Simulation summary

Calculations on NdNi4Al (Cmmm) with r²SCAN yield a density of 7.86 g/cm^3, a decomposition energy (negative if stable) of -26 meV/atom and a Fermi-level density of states of 0.43 per eV per atom.

Calculations on HfNiGe (F-43m) (ε_biax = -3.6% in the (001) plane) with GGA-PBEsol yield a density of 11.11 g/cm^3, a mean distance to the closest neighbouring atom of 2.471 angstrom, a min. Ni–1NN distance of 2.471 angstrom, a maximum distance from Ni to its first-shell neighbors of 2.471 angstrom and a lattice strain Δd/d_0 of the (001) planes of 3.017 %.

Calculations on BaFeO2F (P4/mmm) with r²SCAN yield a density of 6.15 g/cm^3, a decomposition energy (negative if stable) of 127 meV/atom and a cohesive energy of 5.29 eV per atom.

Calculations on AgRhS2 (R3m) with r²SCAN yield a density of 6.28 g/cm^3 and a cohesive energy of 3.98 eV per atom.

Calculations on alpha-BaCu2Se2 with r2SCAN+D3 yield a density of 6.62 g/cm^3 and a decomposition energy (negative if stable) of 0 meV/atom.

Calculations on Ti5SiTe2 (I4/mcm) with r²SCAN yield a density of 6.32 g/cm^3, a cohesive energy of 4.75 eV per atom and a Fermi-level density of states of 1.00 per eV per atom.

With GGA-PBEsol, we obtain for Li2CaSiO4 (I-42m) a density of 2.980 g/cm^3, a mean distance to the closest neighbouring atom of 1.815 angstrom, a unit-cell parameter a of 5.027 angstrom, a cell parameter along the c axis of 6.441 angstrom and a mean bond length between the Si site and its 4 nearest neighbours of 1.648 angstrom. In the lab, Li2CaSiO4 (I-42m) shows a = 5.047, c = 6.486 Å (diffraction).

Calculations on TlFe(SeO3)2 (R3) with GGA-PBE yield a density of 4.77 g/cm^3, a decomposition energy (negative if stable) of 10 meV/atom and a cohesive energy of 3.99 eV per atom.